Experimental results

## Sc5Pb3 (P63/mcm, 16 atoms per cell, diffraction)
Lab-measured results
cell volume: 382.3 Å³, or 23.90 Å³ per atom

## TiSiNi (Pnma, Z = 4, diffraction)
Lab-measured results
cell volume: 158.3 Å³, or 13.19 Å³ per atom